First-principles data

When AlN (P63mc) is measured, the band gap is 6.2 eV (2H, direct). According to PBE0@PBE, w-AlN has a calculated band gap E_g of 6.2 eV.
As measured, VO2 (P42/mnm) has a volume of 9.77 Å³/atom (diffraction). According to HSE, VO₂(R) has an atomic volume of 10 Å3/atom.